First-principles data

formula	symmetry	case	theory	remark	result	experimental value
LaMg9Pd2	I41/amd	-	r²SCAN	-	bandwidth of hyperbolic dispersion 0.00 eV; average interband dielectric loss factor ε″ over the 800–2500 nm band 48	-
Mg3HgO4	Cmmm	holes	r2SCAN+SOC	The undoped crystal's own electrons and holes change the coefficient by 10 μV/K or more up to 10¹⁸ per cm³ at 900 K, and the second set's often at heavier doping and lower temperature too. Those values hang on the gap, and on giving electrons and holes the same relaxation time. r2SCAN usually makes a gap too narrow. HSE06 gives these bands a gap of 2.09 eV	Seebeck coefficient (1e+18 cm⁻³ doping, 300 K) 630 uV/K; Seebeck coefficient (1e+19 cm⁻³ doping, 300 K) 432 uV/K; Seebeck coefficient (1e+20 cm⁻³ doping, 300 K) 234 uV/K; Seebeck coefficient (1e+21 cm⁻³ doping, 300 K) 58 uV/K	-
TiAl(110)/CaZrO3(010) interface	-	-	r2SCAN+rVV10	-	shortest distance across the interface 1.96 Å; dipole-induced potential shift at the interface 1.41 eV	-
C6H6N2OS2	P2_1, #4	pressure: 0.5 GPa	SevenNet-0+D3(BJ) (machine-learned potential)	doubtful: it relaxed to a cell whose proportions differ from the given one's by over 8%	mean atomic volume 10.1 A^3/atom	C6H6N2OS2 (P21) at ambient pressure: volume = 11.79 Å³/atom (203 K, diffraction)
Sc2PtPd	P4/mmm, #123	-	GGA-PBEsol	-	elastic constant C13 123.9 GPa; elastic constant C33 155.9 GPa; elastic constant C44 52.24 GPa; free-carrier plasma energy averaged over all directions 6.489 eV; Drude ħω_p (ab-plane component) 6.498 eV; Drude plasma energy ħω_p along the c axis 6.469 eV	-
RbTl2BSe3	P2_1/m, #11	-	r2SCAN+rVV10	-	hole effective mass at 14° from [10−1] 0.31 m_e; hole effective mass along the b axis 0.96 m_e; m_h at 23° to the (100) plane normal 2.9 m_e	-
CaAg2Te2	P-3m1, #164	hole-type charge carriers	HSE06+SOC	-	peak thermoelectric power factor per relaxation time at 300 K for a thermopower magnitude of 100 μV/K or more 5.7 ×10¹⁰ W/(m K² s)	-
Sc2HfZr6	C2/m, #12	-	r²SCAN	-	C11 150 GPa; C12 54.7 GPa; C13 55.4 GPa; C22 150 GPa; C23 47.6 GPa; C33 148 GPa	-